- CaFe2O4 (monocalcium ferrite) (space group R-3): r2SCAN+U theoretical band gap 3.52 eV [experimental value: CaFe2O4 (orthorhombic, Pnma): band gap 1.9 eV]
- ordered Li2Zr0.5Ti0.5N2 (space group P2): DFT-HSE06 theoretical band gap 2.59 eV
- monoclinic LiMnO2 (space group C2/m): r2SCAN+U+rVV10 theoretical band gap 1.97 eV
- InCl (indium monochloride) (space group Cmcm): HSE06@PBE theoretical band gap 1.22 eV
- Mo6NbS8 (space group R-3): DFT-r2SCAN theoretical band gap 0.00 eV [experimental value: band gap 0 eV (Chevrel phase, a metal, no gap)]
- HfSe2 (hafnium(IV) selenide) (space group P4_2/nmc), pressure: 1.5 GPa: DFT (LDA) theoretical band gap 0.00 eV [experimental value: HfSe2 (1T) at ambient pressure: band gap 1.1 eV (indirect)]
- Y3BiS6 (space group C2/m): DFT-HSE06 theoretical band gap 2.51 eV
- Rb2LiCuO2 (space group I4/mmm): DFT-HSE06 theoretical band gap 2.89 eV
- Al2Ru (space group Fddd): DFT-r2SCAN theoretical band gap 0.17 eV [experimental value: band gap 0.3 eV (polycrystal, 95% dense, Arrhenius fit of resistivity above 500 K)]
- H4MgO2Cl2 (space group C2/m): DFT-PBEsol theoretical band gap 5.40 eV
- Zn2GeO4 (zinc orthogermanate) (space group I-42d): DFT-PBEsol theoretical band gap 1.92 eV [experimental value: Zn2GeO4 (R-3): band gap 4.68 eV]
- Y2CaH4O2 (space group Imm2): r2SCANh theoretical band gap 2.14 eV
- ZnNiLa2S6 (space group R-3), +3% isotropic strain within the (0001) plane: DFT (LDA) theoretical band gap 0.00 eV
- CaCo2P2 (space group I4/mmm), (100) surface, 5.8 Å film: DFT-PBE theoretical band gap 0.00 eV
- Mn2CrI6 (space group C2/m): r2SCAN+rVV10 theoretical band gap 0.76 eV
- Hf2S3 (space group C2/m): DFT-r2SCAN theoretical band gap 0.00 eV